Simulation summary

compound & space group & system & measured & method & remark & result \\
\hline
C$_{12}$H$_{8}$Cl$_{4}$N$_{2}$ & C2/c & - & - & r2SCAN+rVV10 & - & electric field gradient (EFG) V$_{zz}$ at nitrogen nuclei -8.36 ×10²¹ V/m²; asymmetry parameter of the electric field gradient at N 0.29; N NQCC (absolute value) 4.13 MHz; highest N NQR frequency 3.39 MHz \\
InGa$_{5}$Te$_{3}$Se$_{3}$ & Cm & (001) biaxial strain, ε = +0.5% & - & vdW-DF-cx & - & hole conductivity effective mass (directional harmonic mean) 0.398 mₑ \\
ZnTeO$_{4}$ & P2/c & - & - & HSE06 & - & calculated smallest direct band-gap energy E$_{g}$,dir 3.03 eV \\
Mo2TeSeS2 & P3m1, no. 156 & 300 K & - & r2SCAN+rVV10 & - & heat-carrier mean free path (median) 120 nm; median group speed of heat-conducting phonon modes 3.1 km s⁻¹; median lifetime of heat-carrying phonons 30 ps \\
RuPtAg & P4/nmm & - & - & r²SCAN & - & Im ε$_{inter}$ at ħω = 0.5 eV 114; Im ε$_{inter}$ at ħω = 0.75 eV 93; Im ε$_{inter}$ at ħω = 1 eV 71; Im ε$_{inter}$ at ħω = 1.25 eV 51; Im ε$_{inter}$ at ħω = 1.5 eV 47; Im ε$_{inter}$ at ħω = 2 eV 33 \\
MgCr$_{2}$O$_{5}$ & Cmcm & - & - & r²SCAN & - & cell volume per atom 12.4 A^3/atom \\
Ca$_{3}$CoIrO$_{6}$ & C2/c & - & - & r2SCAN+U & - & calcium phonon band centre 210 cm^-1; cobalt phonon band centre 174 cm^-1; iridium phonon band centre 194 cm^-1; oxygen phonon band centre 395 cm^-1 \\
cubic perovskite BaZrO$_{3}$ & - & - & smallest direct gap 4.89 eV (cubic perovskite, UV-visible transmittance) & PBE0 & - & calculated smallest direct band-gap energy E$_{g}$,dir 5.73 eV \\
Ba5Hf4S13 & I4/mmm & - & - & r2SCAN+SOC & The undoped crystal's own electrons and holes change the coefficient by 10 μV/K or more up to 10¹⁹ per cm³ at 900 K, and the second set's often at heavier doping and lower temperature too. Those values hang on the gap, and on giving electrons and holes the same relaxation time. r2SCAN usually makes a gap too narrow. HSE06 gives these bands a gap of 1.37 eV & intrinsic thermopower at 600 K -562 μV K⁻¹; intrinsic thermopower at 900 K -374 μV K⁻¹ \\
MnBr$_{2}$ & P$\bar{3}$m1 & - & Curie-Weiss temperature -2 K (fit 70-180 K) & r2SCAN+U+rVV10 & - & magnetic transition temperature (MFA) 13 K; Weiss temperature 5.5 K \\
BiCu3O2(SeO3)2I & Pmmn & - & - & HSE06 & - & calculated band gap E$_{g}$ 2.44 eV \\
RhAsTe & P213 & - & - & r2SCAN+SOC & The undoped crystal's own electrons and holes change the coefficient by 10 μV/K or more up to 10¹⁸ per cm³ at 600 K and up to 10¹⁹ at 900 K, and the second set's often at heavier doping and lower temperature too. Those values hang on the gap, and on giving electrons and holes the same relaxation time. r2SCAN usually makes a gap too narrow. HSE06 gives these bands a gap of 0.96 eV & intrinsic Seebeck coefficient at 600 K with DOS scattering 512 μV K⁻¹; intrinsic Seebeck coefficient at 900 K with DOS scattering 315 μV K⁻¹ \\
rutile GeO$_{2}$ & P4$_{2}$/mnm & Co$_\text{i}$ diffusion, +3 charge state & - & HSE06 & At the highest saddle the closed shell isn't the lowest electronic state; If the spin changes on the way, to 4 unpaired electrons, the barrier in r2SCAN in the smaller cell could be as low as 1.75 eV; If the spin changes on the way, to 2 unpaired electrons, the barrier in r2SCAN could be as low as 1.59 eV; If the spin changes on the way, to 2 unpaired electrons, the barrier in HSE06 could be as low as 1.46 eV & migration barrier along [1 $\bar{1}$ 0] 2.76 eV \\
BaBi2SnS6 & R3 & - & - & r²SCAN & - & r²SCAN energy gap without spin-orbit interaction 1.10 eV \\
Re4Al11 & P-1 & Ge substituting for Al (site 2 of 6), 4.55% Ge & - & r²SCAN & - & lattice parameter a 5.106 Å; b-axis length 5.185 Å; lattice constant c 8.942 Å; mean distance between the dopant and its 11 nearest neighbours 2.796 Å; lattice volume change on a per-atom basis -0.080 % \\
Mg4TeSe2S & P-4m2 & electrons & - & r2SCAN+SOC & - & peak thermoelectric power factor per relaxation time at 300 K for a thermopower magnitude of 100 μV/K or more 2.0 ×10¹⁰ W/(m K² s); peak thermoelectric power factor per relaxation time at 600 K for a thermopower magnitude of 100 μV/K or more 5.6 ×10¹⁰ W/(m K² s) \\
BaNdInO$_{4}$ & P2$_{1}$/c & - & - & r2SCAN+rVV10 & - & D$_{calc}$ 6.92 g/cm³; decomposition energy ΔE$_{d}$ (compound minus competing phases) -11 meV per atom \\
Al$_{5}$Zn & Pmma & - & - & r²SCAN & - & lattice parameter a 8.823 Å; b-axis length 2.798 Å; lattice constant c 7.697 Å; D$_{calc}$ 3.501 g/cm³; average distance from each atom to its closest neighbor 2.704 Å \\
DyPS4 & I41/acd, No. 142 & dysprosium-site vacancy (V_Dy), Wyckoff position 8a (0, 0.25, 0.38) & - & r2SCAN with HSE06 band edges & further charges may be stable & zero-phonon line for electron capture in charge state +1 1.64 eV; Franck–Condon shift for electron capture at charge +1 0.99 eV; ⟨ħω⟩ (e⁻ capture, initial q = +1) 20 meV; HR factor S, lower limit (e⁻ capture, charge state +1) 49.3; classical NMP barrier (e⁻ capture, initial charge state +1) 0.11 eV; peak emission energy E$_{em}$ for electron capture at charge +1 (if radiative) 0.66 eV \\
CuAg4Sn & C2/m & - & - & BEEF-vdW & - & calculated band gap E$_{g}$ 0.00 eV \\
YHS & P$\bar{6}$m2 & - & - & r²SCAN & - & electron occupation of the 4d subshell per yttrium atom 1.9; electron occupation of the 1s subshell per hydrogen atom 1.2; H 1s-band center vs. VBM (occupied states) -3.08 eV; electron occupation of the 3p subshell per sulfur atom 4.7; S 3p-band center vs. VBM (occupied states) -2.57 eV \\
InAl$_{2}$N$_{3}$ & P$\bar{3}$m1 & - & - & HSE06 & - & calculated smallest valence-to-conduction band gap at the same k-point 4.237 eV \\
W2CrMn3 & R-3m & - & - & r²SCAN & - & NN Cr–Mn separation 2.37 Å; NN W–Mn separation 2.78 Å \\
BaPtO3 (barium platinate) & #186 & - & - & RS-DDH & - & calculated band gap E$_{g}$ 4.00 eV \\